Calculated properties

At the r2SCAN+D3(BJ) level, rocksaline MgMoN2 (+3% biaxial strain parallel to (10-10)) shows a lowest optical phonon at the zone centre (negative if imaginary) of 108.6 cm⁻¹, a mean electronic relative permittivity of 11.22 and a long-wavelength refractive index (mean over directions) of 3.350.

At the PBEsol level, ordered AlP0.2Sb0.8 (space group R3m, no. 160) shows a lowest optical phonon at the zone centre (negative if imaginary) of 37.85 cm⁻¹.

At the PBEsol level, NiTaF6 (space group Fm-3m, no. 225) (remark: doubtful) shows a lowest optical phonon at the zone centre (negative if imaginary) of -70.51 cm⁻¹.

At the r²SCAN level, ordered Ba0.5Ca0.5As (space group P-6m2, no. 187) shows a lowest optical phonon at the zone centre (negative if imaginary) of 99.62 cm⁻¹.

At the r²SCAN level, La2Ru2GeSi (space group P4mm, no. 99) (4 GPa) shows a lowest optical phonon at the zone centre (negative if imaginary) of 99.43 cm⁻¹.

According to PBEsol, Mg4TaVAs6 (space group Cm, no. 8) has a lowest optical phonon at the zone centre (negative if imaginary) of 30.23 cm⁻¹.

According to PBEsol, Ti2Se (space group P6_3/mmc, no. 194) (-1.2% biaxial strain parallel to (0001)) has a lowest optical phonon at the zone centre (negative if imaginary) of 97.09 cm⁻¹.

According to PBEsol, Li2O (space group P42/mnm) (-2.4% biaxial strain in the (110) plane) has a lowest optical phonon at the zone centre (negative if imaginary) of 132.0 cm⁻¹, a mean electronic relative permittivity of 3.067 and a long-wavelength refractive index (mean over directions) of 1.751. As measured, unstrained Li2O (Fm-3m) has an electronic permittivity of 2.68 (infrared reflectivity) and a refractive index of 1.644 (at 589 nm, handbook value).